* monoclinic Hf2SSe3 [Pm], free-standing 2D crystal, 1-layer: PET-MAD-S 1.6+D3(BJ) (machine-learned potential) cleavage energy Ecl 0.3 J/m2
* tetragonal TlCuS [P4/nmm]: r2SCAN+rVV10 magnetic moment 0.0 μB/atom
* rhombohedral Tl3WO3F3 [R3]: HSE06 calculated lowest direct bandgap 4.76 eV
* Li4NH [P3m1]: r2SCAN D_calc 1.08 g cm⁻³, energy relative to competing phases 72 meV/atom
* tetragonal Pt2GeSi [P4/mmm]: PBEsol (remark: without LO-TO splitting) maximum zone-center phonon frequency (no LO-TO splitting) 321 cm^-1
* orthorhombic SrPdCd2 [Cmcm]: PBEsol magnetic moment 0.0 μB/atom
* hexagonal barium oxide chloride (Ba4OCl6) [P6_3mc]: G₀W₀@r2SCAN lowest direct QP gap from one-shot GW starting from r2SCAN 6.87 eV, r2SCAN-based G0W0 direct–fundamental gap difference 0.14 eV
* tetragonal Tl2BaTe4 [I422]: r2SCAN+rVV10 formation energy per atom -0.7 eV/atom
* tetragonal Sr5CaN2Bi2 [I4/mmm]: PBEsol formation energy per atom -1.0 eV/atom
* LiNb3Ir3Ga3 [I-4m2]: r2SCAN formation energy per atom -0.6 eV/atom
* rhombohedral tetraaluminium tricarbide: PBEsol unit-cell edge length a 3.337 Å, unit-cell parameter c 24.98 Å, D_calc 2.976 g cm⁻³, average nearest-neighbour interatomic distance 1.965 Å [experiment: a = 3.338, c = 25.002 Å (powder X-ray diffraction), density 2.95 g/cm³ (D71)]
* CaSnTe2 [R-3m]: r2SCAN+rVV10 static dielectric constant 38
* tetragonal TaMoN [P4/nmm]: r2SCAN calculated electronic band gap 0.0 eV
* orthorhombic KInCl2 [Cmcm]: r2SCAN+rVV10 D_calc 3.18 g cm⁻³, energy relative to competing phases 62 meV/atom, E_coh 3.17 eV/atom
* Ti2NiBeGe2 [P-4m2]: r2SCAN+rVV10 magnetic moment 0.0 μB/atom
* orthorhombic RbMn4S4Cl [Cmmm]: PBE formation energy per atom -0.8 eV/atom
* tetragonal PrSb2O4I [P4/mmm]: PBE D_calc 6.38 g cm⁻³, energy relative to competing phases 35 meV/atom
* monoclinic TlMnS2 [C2/m]: r2SCAN largest site-resolved magnetic moment 3.28 Bohr magnetons, μ_0M_s 0.00 T, E(lowest non-FM order) − E(FM) -210.8 meV per magnetic atom
* monoclinic CuMn2Ge2O6(OH)4 [P2_1/c]: r2SCAN largest altermagnetic band splitting 0.49 eV, average altermagnetic (AM) splitting of opposite-spin bands 0.163 eV, E(lowest non-altermagnetic order) − E(lowest altermagnetic order) 1.7 meV per magnetic atom
* tetragonal CdAu2O4 [I4_1/a]: HSE06 calculated electronic band gap 3.0 eV
* tetragonal TaNb2B2 [P4/mbm]: PBE formation energy per atom -0.7 eV/atom
* monoclinic Al2Ge2O7 [C2/m]: HSE06 volume per atom 10 Å^3/atom [experiment: Al2Ge2O7 (C2/c): volume 11.39 Å³/atom (diffraction)]
* orthorhombic MnCo2 [Cmmm]: r2SCAN formation energy per atom -0.2 eV/atom
* orthorhombic ThMg3C [Cmcm], wavelength: 532, thickness: 10: PBEsol b* 1, chroma in the L*a*b* color space 2, solar absorptivity of a planar surface 32 %, daylight transmittance at a film thickness of 10 nm 23 %, hyperbolic bandwidth 0.00 eV, polarization-dependent reflectance difference (532 nm) 12 points
* orthorhombic K2Pd3Se4 [Fddd]: r2SCAN formation energy per atom -0.8 eV/atom
* K2S [Fm-3m], carriers: holes: PBEsol, with HSE06's band energies hole mobility along the highest-mobility axis (full matrix elements) 0 cm2/V·s, product of the hole mobility and the 3/2 power of the relative DOS effective mass 15 cm2/V·s, momentum scattering time of holes 1 fs, percentage of p-type resistivity from acoustic phonons 15 %, hole density-of-states effective mass (HSE06 bands) 21.46 m0
* orthorhombic RbAuSe [Cmcm], (100)-plane biaxial strain: +0.8%: PBEsol me* 0.37 m0
* monoclinic TlAgHgSe3 [Cm]: r2SCAN+rVV10 formation energy per atom -0.2 eV/atom
* BaAg2F8 [I422]: HSE06 calculated electronic band gap 3.8 eV
* monoclinic CsCoO2 [P2_1]: r2SCAN+U largest site-resolved magnetic moment 2.69 Bohr magnetons, μ_0M_s 0.00 T, E(lowest non-FM order) − E(FM) -264 meV per magnetic atom [experiment: CsCoO2 (Cmce): ordered moment 2.628 μB (for Co, 300 K, neutron powder diffraction)]
* trigonal MoAlSi [P3_112]: r2SCAN D_calc 5.90 g cm⁻³, energy relative to competing phases 15 meV/atom, E_coh 5.03 eV/atom, total DOS at the Fermi energy 0.54 per eV per atom
* L12 ScGa3 [Pm-3m], (111)-plane biaxial strain: -1.5%: PBE wavenumber of the lowest-lying optical phonon at the Brillouin zone centre (negative if imaginary) 128.0 cm^-1